First-principles data

PBE0@PBE run on ordered Cd0.5Zn0.5S (space group P3m1, no. 156) finished: calculated direct gap E_g,dir = 3.170 eV
r2SCANh run on Ca2BN2Cl (space group R-3m, no. 166) finished: calculated minimum vertical gap between the valence and conduction bands = 4.54 eV, calculated density = 2.44 g cm⁻³, signed distance to the hull of all other phases (positive above) = -47 meV atom⁻¹; vs measured: Ca2BN2Cl (orthorhombic): density 2.5 g/cm³ (from X-ray cell); Ca2BN2Cl (Pnma): band gap 3.99 eV (powder, diffuse reflectance)
PBE+D3(BJ) run on hexagonal gallium(II) sulfide, two-dimensional structure, 2 layers finished: cleavage energy E_cl = 0.30 J/m²
HSE06 run on YbMg4Te5 (space group I-4, no. 82) finished: calculated VBM–CBM gap = 2.51 eV
r2SCAN run on YPt2Si2 (space group P4/nmm, no. 129) finished: modulus of elasticity in shear = 40.1 GPa, Young's modulus = 111 GPa
r2SCAN+rVV10 run on CsMoCl4 (space group Cmcm) finished: calculated density = 3.26 g cm⁻³, atomisation energy per atom = 3.57 eV/atom
PBE run on CuZnBeSe3 (space group C2221, no. 20) finished: calculated density = 5.07 g cm⁻³, signed distance to the hull of all other phases (positive above) = 57 meV atom⁻¹, atomisation energy per atom = 3.19 eV/atom, DOS at E_F = 0.42 per eV per atom
HSE06 run on TlCuSe (space group P4/nmm, no. 129) finished: calculated VBM–CBM gap = 0.81 eV; vs measured: TlCuSe (P4/nmm): band gap 0.56 eV (polycrystal, doped, Arrhenius fit of Hall carrier density)
r2SCAN+rVV10 run on Rb3I2Br (space group Immm, no. 71) finished: net magnetization = 0.00 μB per atom
LDA run on ordered In0.25Ga0.75N (space group P3m1, no. 156), neutral N vacancy (V_N) (site 3 of 4), 32-atom cell (remark: doubtful) finished: total spin moment per cell = 0.146 μ_B, largest local spin magnetic moment μ_spin = 0.030 μ_B
HSE06 run on TlPbO2Cl (space group C2/m, no. 12) finished: calculated minimum vertical gap between the valence and conduction bands = 3.11 eV, calculated density = 7.60 g cm⁻³, signed distance to the hull of all other phases (positive above) = -7 meV atom⁻¹
SCAN run on zinc oxide (space group F-43m, no. 216), -4.5% uniaxial strain along [111] finished: mean atomic volume = 11.6 A^3/atom; vs measured: unstrained ZnO (P63mc): volume 11.80 Å³/atom (diffraction)
MACE-MPA-0 (machine-learned potential) run on RuMoCSi (space group P3m1) (remark: without LO-TO splitting) finished: maximum zone-center phonon frequency (no LO-TO splitting) = 421 cm⁻¹
PBEsol run on NaFeS2 (space group I-42d, no. 122) finished: calculated density = 2.72 g cm⁻³
r2SCAN run on CuMg2Ni3O6 (space group Cm, no. 8) finished: mean atomic volume = 9.2 A^3/atom
r2SCAN run on LiThGeAs (space group P4/nmm, no. 129) finished: net magnetization = 0.00 μB per atom
r2SCAN run on Ba4CaPtCd2 (space group Fmmm, no. 69) finished: E_f = -0.41 eV/atom
r2SCAN run on Rb5GdO4 (space group I-4m2) finished: E_f = -1.74 eV/atom
r2SCAN+rVV10 run on alpha-tin selenide (space group Pnma, no. 62), two-dimensional structure, 2 layers finished: cleavage energy E_cl = 0.51 J/m²
WC run on tin (space group Cmce, no. 64) finished: electronic DOS in a window of about ±0.4 eV centered on the Fermi energy = 0.507 states/eV per atom
PBE+D3(BJ) run on ScSbSeTe2 (space group R3m, no. 160), two-dimensional structure, 2 layers finished: cleavage energy E_cl = 0.75 J/m²
r2SCAN+U run on LiVO2 (space group C2/m, no. 12) finished: E_f = -2.48 eV/atom
r2SCAN run on Ra4GaTe5 (space group C2/m, no. 12) finished: calculated density = 5.82 g cm⁻³, atomisation energy per atom = 3.65 eV/atom
r2SCAN run on RbCuF4 (space group Immm, no. 71) finished: maximum on-site magnetic moment = 1.14 μ_B, net magnetization = 0.00 T, energetic preference for ferromagnetism over the lowest-lying alternative ordering = -178 meV per magnetic atom
r2SCAN with independent particles and HSE06's gap, at long wavelengths run on GeICl (space group P21/m, no. 11), gap: HSE06, wavelength: 589, thickness: 500 finished: independent-particle refractive index in the long-wavelength limit = 2.27, independent-particle birefringence Δn in the long-wavelength limit = 0.691
PBEsol run on CaFe2PAs(100) slab (space group I4mm, no. 107), 3.9 Å film finished: mean NN distance = 2.334 Å, film thickness t from the outermost nuclear positions = 2.773 Å, shortest interatomic contact = 2.187 Å
r2SCAN+rVV10 run on rubidium dibromoiodide (space group R-3m, no. 166) finished: calculated VBM–CBM gap = 1.93 eV
r2SCAN+rVV10 run on ZrSnMo2S6 (space group P6322, no. 182) finished: net magnetization = 0.00 μB per atom
r2SCAN+rVV10, with polar phonons by Feynman's polaron run on Mg3SbBr3 (space group Pm-3m) finished: phonon-renormalised electron mass (Fröhlich polaron) = 0.409 m_0, effective mass of the large hole polaron = 1.245 m_0
PBE run on C15 CaIr2 (space group Fd-3m), on the lattice of YIr2 finished: electronic DOS in a window of about ±0.2 eV centered on the Fermi energy = 1.010 states/eV per atom
HSE06 run on Co3Fe9O16 (space group P-4m2, no. 115) finished: E_g (HSE06) = 0.75 eV
r2SCAN run on CsY2F7 (space group Cmmm) finished: occupied Cs p-band center = -4.04 eV